Computed values

DFT (r2SCAN) run on K₆AmO₆ (R3̄, #148) finished: 300 K effective density of valence-band states NV = 7e+20 per cm³, VB1–VB2 splitting in the spin channel of the VBM = 0.00 eV, energy separation between the spin-up and spin-down valence-band maxima = 0.99 eV
DFT (r2SCAN) run on Y4CoPt3 (Pmm2) finished: incompressibility = 94 GPa
DFT (r2SCAN) run on BaPuN₂ (P6₃/mmc, #194) finished: R at λ = 450 nm = 26 %, R at λ = 550 nm = 26 %, R at λ = 633 nm = 32 %, R at λ = 650 nm = 33 %
r2SCAN+rVV10 run on amorphous Sn₂₂.₉W₅.₃Zn₅O₆₆.₈ (remark: a learned potential made the glass; this method failed its lab check; its conductivities tend to be low) finished: 100 K thermal conductivity by the Allen-Feldman (AF) method = 0.386 W/mK, 150 K thermal conductivity by the Allen-Feldman (AF) method = 0.507 W/mK, 200 K thermal conductivity by the Allen-Feldman (AF) method = 0.590 W/mK, 250 K thermal conductivity by the Allen-Feldman (AF) method = 0.648 W/mK, 400 K thermal conductivity by the Allen-Feldman (AF) method = 0.741 W/mK, 500 K thermal conductivity by the Allen-Feldman (AF) method = 0.770 W/mK
DFT (r2SCAN) run on NiCu (P3̄m1, #164) finished: shear modulus μ = 67.9 GPa, E-modulus = 182 GPa, Poisson's ratio = 0.34, crystallographic density Dx = 9.25 g/cm^3, bulk modulus B = 186 GPa, universal elastic anisotropy index = 0.37; vs lab value: Cu0.5Ni0.5 (alloy, Fm-3m): Young's modulus 200 GPa (film, homogeneous annealed foil, (111) texture, in-plane, microtensile test)
r2SCAN+rVV10 with HSE06 band edges run on TiSe (101̄0)/Ag₂SiS₃ (001) (remark: this method failed a lab check: a barrier's change between two metals on one substrate) finished: Ec − EF at the interface = 1.08 eV, EF − Ev at the interface = 1.43 eV
DFT (r2SCAN) run on DyAlGe (Cmcm, #63) finished: per-atom electron population of the occupied Ge(4p) states = 3.0, band center ε_4p − EF of occupied Ge states = -2.97 eV
r2SCAN's bands fitted to HSE06's (with spin-orbit coupling) run on Mg₆As₃P (Ia3̄, #206) finished: Eg used (HSE06+SOC) = 1.92 eV
r2SCAN+rVV10 run on Nb₃Si₂ (100) grown on AuSn₄ (110) finished: work of separation W_sep = 2.67 J/m², shortest nearest-neighbour distance across the interface = 2.62 Å, contact potential difference = -0.84 eV
r2SCAN+U run on YFeF₆ (Fm3̄m, #225) finished: enthalpy of formation = -3.51 eV atom⁻¹
DFT (r2SCAN) run on Ti₂AlN MAX phase finished: net magnetization = 0.00 μB/atom
r2SCAN+U+rVV10 run on Cs₂VCl₄ (I4/mmm, #139) finished: VB1–VB2 splitting in the spin channel of the VBM = 0.00 eV
hybrid DFT (HSE06) run on Ti₄NiPd (P4/mmm, #123) finished: cell volume per atom = 15.1 Å³/atom
r2SCAN+rVV10 with HSE06 band edges run on 1L InSe/Cd (0001) interface (remark: this method failed a lab check: a barrier's change between two contacts, against spectra) finished: Ec − EF at the interface = 0.042 eV, EF − Ev at the interface = 2.37 eV
DFT (r2SCAN) run on VNi2Al5 (I4/mmm) finished: V-site Vzz = -1.36 ×10²¹ V/m², η of the EFG at V = 0.00, unsigned quadrupole coupling constant (QCC) of V = 1.72 MHz, highest ν_NQR(V) = 0.368 MHz, Ni-site Vzz = 1.79 ×10²¹ V/m², η of the EFG at Ni = 0.00
PET-OMAD-S (machine-learned potential) run on Ti3N2O3 (Cmcm) finished: directionally averaged lattice thermal conductivity κL at 300 K = 9.077 W/mK, isotopically pure lattice thermal conductivity κ_pure at 300 K, averaged over x, y and z = 9.107 W/mK
r2SCAN+rVV10 with HSE06 band edges run on SrThBr6 (Pmma), interstitial Br, in the growth that favours it most finished: defect formation enthalpy with the Fermi energy at midgap = 3.19 eV
r2SCAN+rVV10 run on amorphous Ti62Nb24La14 oxide (remark: a learned potential made the glass) finished: mass density ρm = 4.59 g/cm^3
PET-OMAD-S (machine-learned potential) run on RbMgTeI (P3m1, #156) finished: lowest q = 0 optical phonon frequency ν_opt (minus sign if imaginary) = 36.55 1/cm, directionally averaged lattice thermal conductivity κL at 300 K = 0.665 W/mK, κL (⊥ c, 300 K) = 0.677 W/mK, c-axis lattice thermal conductivity at 300 K = 0.641 W/mK, isotopically pure lattice thermal conductivity κ_pure at 300 K, averaged over x, y and z = 0.668 W/mK
DFT-PBEsol run on TiIrGa (P6₃/mmc, #194) finished: DOS near EF (about ±0.2 eV) = 0.560 states/eV per atom, arithmetic mean of the Voigt and Reuss shear moduli = 55.55 GPa, Hill-averaged Young's modulus = 152.7 GPa, C11 = 347.6 GPa, C12 = 194.5 GPa, C13 = 113.2 GPa
DFT (r2SCAN) run on Sr4CuZnW2O12 (P4/m) finished: size of the spin moment per copper atom with spin-orbit interaction included = 0.71 Bohr magnetons
DFT (r2SCAN) run on TaRuSb (F-43m) finished: bandgap pressure coefficient αP = -3.3 meV/GPa, theoretical slope of Eg versus the natural logarithm of volume = 0.64 eV, theoretical hydrostatic deformation potential of the lowest direct gap (dE/d ln V) = -0.97 eV, bulk modulus B = 191 GPa
DFT (r2SCAN) run on Ba2ErSbO6 (Fm-3m) finished: electron polaron coupling constant α = 2.05, polaron binding energy E_pol (electron) = 118 meV, electron polaron effective mass = 0.59 m₀, Fröhlich electron-phonon coupling parameter for holes = 4.62, Eb (hole polaron) = 278 meV, effective mass of the hole polaron = 7.5 m₀
HSE06+D3 run on perovskite KMgF3 (Pm-3m) (remark: without LO-TO splitting) finished: highest-frequency Γ mode without LO–TO splitting = 483 1/cm; vs lab value: highest zone-centre phonon 457 cm⁻¹ (at room temperature, by far-infrared reflectivity, on a single crystal)